Simulation summary

At the DFT-r2SCAN level, damiaoite (PtIn2) shows an average volume per atom of 21.9 A^3/atom. In the lab, it shows a volume of 21.48 Å³/atom (diffraction). According to r2SCAN+SOC, CsCdGaCl6 [P312] (remark: doubtful) has a harmonic average of the effective mass of holes over crystal directions of 7.590 m0. According to DFT-HSE06, InVO4 [Cmcm] has a HSE06 bulk modulus of 90 GPa, a shear modulus (HSE06) of 46 GPa and a HSE06 Young's modulus of 119 GPa. Measurements on InVO4 (Cmcm) find a bulk modulus of 69 GPa (CrVO4-type). At the DFT-r2SCAN level, monoclinic CsBiO2 [No. 15] shows a first moment of the normalized cesium partial phonon density of states of 64 cm-1, a first moment of the normalized bismuth partial phonon density of states of 105 cm-1 and a first moment of the normalized oxygen partial phonon density of states of 342 cm-1. According to r2SCAN+U, monoclinic Ca2NiWO6 [No. 12] has a ⟨V_Bader⟩(Ca) of 11.7 Å3, a ⟨V_Bader⟩(Ni) of 8.5 Å3, a ⟨V_Bader⟩(W) of 8.3 Å3 and a ⟨V_Bader⟩(O) of 12.6 Å3. According to vdW-DF2, tetragonal PbTiO3 [P4mm] (remark: it relaxed far from the starting structure) has a formation energy from the elements of -2.63 eV atom⁻¹. In the lab, PbTiO3 (P4mm) shows a formation enthalpy of -1145.2 kJ/mol (tetragonal, 298 K). At the DFT-PBEsol level, ZnO [R3m] (remark: without LO-TO splitting) shows a maximum zone-center phonon frequency (no LO-TO splitting) of 541 cm-1. In the lab, ZnO (P63mc) shows a highest zone-centre phonon of 551.7 cm⁻¹ (single crystal, 10 K, inelastic neutron scattering). At the r2SCAN+rVV10 level, cubic ScPt3(100) on tetragonal bismuth oxyiodide (001) shows a shortest nearest-neighbor distance across the interface of 2.63 Å. At the r2SCAN+rVV10 level, tetragonal Ba2Bi [No. 139] shows a principal EFG component Vzz at the Bi site of -6.27 ×10²¹ V/m², an EFG asymmetry parameter η at the Bi site of 0.00, an absolute value of the nuclear quadrupole coupling constant of bismuth of 64.0 MHz and a frequency of the uppermost Bi NQR line of 10.7 MHz. At the DFT-r2SCAN level, Ba2GaSn3 [Pmm2] shows a ρλ product along the least favorable axis of 42.6 ×10⁻¹⁶ Ω m². At the DFT-r2SCAN level, Ag6Au2Al [C2/m] shows a CIELAB lightness L* of 89, a CIELAB a* of 1, a CIELAB b* of 3 and a C* (CIELAB color) of 3. According to DFT-PBEsol, orthorhombic ordered PbSe0.5Te0.5 [No. 25] (uniaxial strain ε = +1.6% along [010]) has a lowest zone-centre optic mode frequency (negative when imaginary) of -44.84 cm-1. According to DSH, triclinic C4H5N3O2 [No. 1] (uniaxial strain ε = -1.5% along [100]) has a calculated band gap of 5.15 eV. According to r2SCAN+rVV10, Mn(SeO4)2 [C2/m] has an E above hull of 172 meV/atom, an E_coh of 3.74 eV atom⁻¹ and a crystallographic density Dx of 3.84 g/cm3. According to DFT-r2SCAN, Mo2Ni5Pt5 [C2/m] has a formation energy from the elements of -0.15 eV atom⁻¹. According to DFT-r2SCAN, cubic MoFe3 [No. 223] has a nearest-neighbour spacing d(Fe–Fe) of 2.33 Å and a shortest Mo–Fe bond length of 2.61 Å. According to DFT-PBEsol, trigonal La3Te2S [No. 164] has an electron-phonon resistivity at 300 K of 34.5 μΩ·cm. According to r2SCAN+rVV10, Cs2PbPdCl6 [Fm-3m] has a modulus of the Pd atomic spin moment with SO coupling of 1.07 μ_B. According to r2SCAN+rVV10, the 119Sn Mössbauer spectrum of Tl4SnSe3 [I4/mcm] has a Sn isomer shift δ (vs. CaSnO3 or SnO2) of 3.70 mm/s, a quadrupolar splitting for Sn of 0.26 mm/s, a principal EFG component Vzz at the Sn site of -3.14 ×10²¹ V/m² and an EFG asymmetry parameter η at the Sn site of 0.00. At the r2SCAN+rVV10 level, tetragonal CaBi [No. 123] shows a principal EFG component Vzz at the Ca site of -0.77 ×10²¹ V/m², an EFG asymmetry parameter η at the Ca site of 0.03, an absolute value of the nuclear quadrupole coupling constant of calcium of 0.759 MHz, a frequency of the uppermost Ca NQR line of 0.163 MHz, a principal EFG component Vzz at the Bi site of -54.3 ×10²¹ V/m² and an EFG asymmetry parameter η at the Bi site of 0.04. According to DFT-r2SCAN, cubic Cs2LiYF6 [No. 225] has a shortest Y–F bond length of 2.19 Å, a shortest Li–F bond length of 2.21 Å and a shortest Cs–F bond length of 3.11 Å. According to DFT-PBEsol, substitutional bismuth on the germanium site (next to 1 C) in triclinic ordered Ge0.4Si0.6C [No. 1] (1 out of 8) has a density of states within about 0.4 eV of the Fermi energy of 0.167 states/eV per atom. According to DFT-r2SCAN, tetragonal ordered Fe3Ga0.5Al0.5 [No. 123] has a wavelength of the dip in R(λ) of 460 nm and a R_min at the reflectivity dip of 55 %. At the DFT-HSE06 level, rhombohedral titanium(III) nitride [No. 160] shows a density of states within about 0.2 eV of the Fermi energy of 0.105 states/eV per atom. According to DFT-r2SCAN, Tb3AlC [Pm-3m] has a shortest Tb–C bond length of 2.45 Å and a shortest Tb–Al bond length of 3.47 Å. At the DFT-r2SCAN level, tetragonal ZrPd2Si2 [No. 139] shows a plasma frequency along the a axis of 4.8 eV and a c-axis plasma frequency of 6.7 eV. According to DFT-r2SCAN, Ca2Rh3CuSn4 [P-4m2] has an electron occupation of the 5p subshell per tin atom of 2.9 and an occupied Sn 5p band centre relative to EF of -3.08 eV. At the DFT-HSE06 level, orthorhombic La4O4TeS [No. 65] shows a calculated min. direct gap of 3.421 eV. At the DFT-r2SCAN level, orthorhombic Sc4AuGeC [No. 63] shows a reflectance (λ = 450 nm) of 43 %, a reflectance (λ = 550 nm) of 51 %, a reflectance (λ = 633 nm) of 46 % and a reflectance (λ = 650 nm) of 45 %. At the r2SCAN+rVV10 level, triclinic C13H14BrN3O2 [No. 2] shows an E above hull of 212 meV/atom, an E_coh of 4.87 eV atom⁻¹ and a crystallographic density Dx of 1.67 g/cm3. At the r2SCAN+rVV10 level, monoclinic CuOsCl6 [No. 12] (at 300 kelvin) shows an upper cut-off frequency enclosing 50% of the integrated spectral thermal conductivity κ(ω) for 100 nm grains of 49 cm-1 and an upper cut-off frequency enclosing 90% of the integrated spectral thermal conductivity κ(ω) for 100 nm grains of 143 cm-1. According to r2SCAN+U+rVV10, orthorhombic C4H6MnO6 [No. 19] has an E above hull of 117 meV/atom and a crystallographic density Dx of 2.15 g/cm3.